Electron-phonon coupling: theory against experiment

body-centered cubic Na
- calculated, PBEsol: 0.182
- calculated, r2SCAN: 0.163
- measured: 0.16 (recommended thermodynamic lambda)

LaIrAs (I41md)
- calculated, PBEsol + spin-orbit coupling: 0.84
- calculated, linear response in PBEsol: 0.88
- calculated, r2SCAN: 0.79
- measured: 0.58 (by McMillan's formula, review quoting the group's 2014 measurements)

MnP-type WP (Pnma)
- calculated, PBEsol: 0.431
- calculated, r2SCAN: 0.48
- calculated, linear response in r2SCAN: 0.48
- calculated, linear response in PBEsol: 0.44
- measured: 0.453 (single crystal, by McMillan's formula, McMillan formula)

rock-salt TaC (Fm-3m)
- calculated, PBEsol + spin-orbit coupling: 0.77
- calculated, Eliashberg theory (on r2SCAN's linear response, with PBEsol's spin-orbit correction): 0.98
- calculated, PBEsol: 0.763
- calculated, r2SCAN: 0.978
- calculated, linear response in PBEsol: 0.75
- measured: 0.65 (rock salt, powder, by McMillan's formula, specific heat and Tc with McMillan formula)
- measured: 0.62

full-Heusler LiRhGa2
- calculated, linear response in PBEsol: 0.73
- measured: 0.52 (polycrystal, by McMillan's formula, inverted McMillan formula from Tc and the Debye temperature)

L21 YPd2Sn
- calculated, linear response in PBEsol: 1.37
- calculated, PBEsol + spin-orbit coupling: 1.43
- calculated, r2SCAN: 1.91
- measured: 0.7 (polycrystal, by McMillan's formula, inverted McMillan formula from Tc and the Debye temperature)

LaAgSb2 (P4/nmm)
- calculated, r2SCAN: 0.38
- calculated, PBEsol + spin-orbit coupling: 0.31
- measured: 0.34 (single crystal, by McMillan's formula, McMillan formula with onset Tc = 0.29 K)

TlBi2 (P6/mmm)
- calculated, linear response in PBEsol: 1.15
- calculated, PBEsol + spin-orbit coupling: 1.56
- measured: 1.6
- measured: 1.63 (tunnelling, quoted from Dynes)